Computed values

## zinc selenide (F-43m, cubic), on the lattice of ZnS
PBEsol results
mean electron mass: 0.12 m_e
expt.: unstrained ZnSe (zincblende): electron mass = 0.17 m_e (density-of-states)

## potassium metaantimonate (Fd-3m, cubic)
r2SCAN+rVV10 results
density: 4.84 g/cm³
energy above competing phases: 19 meV/atom
cohesive energy: 4.28 eV/atom

## B1 calcium telluride
PBEsol results
volume: 31.1 Å³/atom
expt.: volume = 31.93 Å³/atom (diffraction)

## Ruddlesden-Popper K3Ni2F7
r2SCAN+U fit to orders, Monte Carlo results
Néel temperature by the fit to orders: 121 K

## Hg2ZnTe3 (I-4m2, tetragonal)
LDA results
lowest optical phonon at the zone centre (negative if imaginary): 22.09 cm⁻¹

## SrBe2Si2 (I4/mmm, tetragonal)
PBEsol results
volume: 15.8 Å³/atom

## w-aluminum nitride, -2% biaxial strain in the (0001) plane
PBEsol results
strain normal to the (0001) plane: 1.182 %

## scandium monoboride (R-3m, rhombohedral)
r2SCAN results
computed band gap: 0.00 eV

## ScCoAl4Si (P4/mmm, tetragonal)
r2SCAN results
volume: 15.4 Å³/atom

## 6H-lead iodide (P3m1, trigonal)
DD-r2SCANH with spin-orbit coupling results
computed band gap: 2.54 eV
expt.: PbI2 (P-3m1): band gap = 2.32 eV (298 K, direct)

## ullmannite nickel antimony sulfide
PBE results
shear modulus: 51 GPa
Young's modulus: 131 GPa

## Na4SnO3 (Cc), element: Na, temperature: 600, vacancies: 2
PET-MAD, by classical dynamics results
remark: an upper limit
log10 of Na's tracer diffusion coefficient (or its upper limit) at 600 K with 2% of its sites empty, in dynamics under a universal potential: -8.08 cm²/s
log10 of Na's ionic conductivity (or its upper limit) at 600 K with 2% of its sites empty, in dynamics under a universal potential: -3.10 S/cm

## LaPdO3 (R-3)
r2SCAN results
density: 6.83 g/cm³
energy above competing phases: 310 meV/atom
cohesive energy: 5.19 eV/atom
states at Fermi level: 0.06 per eV per atom

## SrMnAsF (P4/nmm, tetragonal), double counting: following, kelvin: 600
PBEsol+DMFT at 600 K results
magnetic ions' share of the states at the poorer edge of the gap by DMFT, taken as 0 if there is no gap or a wide band sets it: 42 %

## ThSiS (P4/nmm, tetragonal)
PBEsol, harmonic results
lowest optical phonon at Γ (negative if imaginary) by PBEsol: -69 cm⁻¹
highest phonon at Γ without the LO shift by PBEsol: 291 cm⁻¹
lowest phonon among the waves that double the cell (negative if imaginary) by PBEsol: -68 cm⁻¹
most imaginary phonon (negative, or 0 if there is none) by PBEsol: -69 cm⁻¹
top of the phonon spectrum by PBEsol: 304 cm⁻¹

## BaCd (Pm-3m, cubic)
PBEsol results
phonon-limited resistivity at 300 K along the best direction: 22.99 μΩ cm
ratio of the highest to the lowest resistivity by direction: 1.00
resistivity at 300 K of a square wire 8 nm wide: 34.2 μΩ cm

## NbSiC2 (R3m, rhombohedral)
PBEsol results
lowest optical phonon at the zone centre (negative if imaginary): 137.1 cm⁻¹

## RuO(AsO4) (P4/n)
r2SCAN results
computed least direct gap: 0.78 eV

## antiperovskite Ni3ZnC
r2SCAN results
shear modulus: 62 GPa
Young's modulus: 169 GPa

## Fe3O2Br5 (Pmn2_1, orthorhombic)
r2SCAN+U+rVV10 results
density: 3.92 g/cm³
energy above competing phases: 137 meV/atom

## Hf5Zr4C (P-3m1, trigonal)
r2SCAN results
density: 10.00 g/cm³
cohesive energy: 6.38 eV/atom
states at Fermi level: 1.14 per eV per atom

## LiSi2N3 (Cmc2_1, orthorhombic)
HSE06 results
computed least direct gap: 6.99 eV
density: 3.02 g/cm³
energy above competing phases: -106 meV/atom

## YPt2Sn2 (P2_1/m, monoclinic)
r2SCAN results
density: 10.88 g/cm³
energy above competing phases: 113 meV/atom
cohesive energy: 5.24 eV/atom
states at Fermi level: 0.43 per eV per atom

## beta-sodium thiophosphate
HSE06 results
computed band gap: 3.33 eV
expt.: Na3PS4 (P-421c): band gap = 4.05 eV (powder, UV-vis diffuse reflectance)

## Na6PbO5 (I4mm, tetragonal)
r2SCAN results
largest Brillouin figure n⁷p²/ρv: 38.6 10⁻⁹ m² s/kg
change of the mean refractive index with pressure: -4.34 10⁻³ per GPa
largest stress-optic coefficient: 4.42 per TPa
largest acousto-optic figure of merit for longitudinal sound: 1.38 10⁻¹⁵ s³/kg

## IrTeBr (R-3), no spin
r2SCAN+rVV10 results
volume: 24.7 Å³/atom

## InAl2P2As (P3m1, trigonal)
PBEsol results
remark: doubtful
mean electronic relative permittivity: 9.834

## ZnBe2WN4 (Pc, monoclinic)
HSE06 results
computed band gap: 3.74 eV

## Hg4I (P6/mmm, hexagonal)
r2SCAN+rVV10 results
density: 9.60 g/cm³
cohesive energy: 0.93 eV/atom
states at Fermi level: 0.18 per eV per atom

## zinc-blende boron phosphide (F-43m, cubic), +1.5% biaxial strain in the (110) plane, other dimensions held
r2SCAN results
hole mass (harmonic mean over directions): 0.267 m_e
energy relative to the unstrained cell: 7.114 meV/atom
mean in-plane stress, positive in tension: 6.512 GPa

## Ra3SrBi2 (Immm, orthorhombic)
PBEsol results
net moment: 0.00 μB/atom

## NaN3 (R-3m)
mBJ results
mean electron mass: 2.02 m_e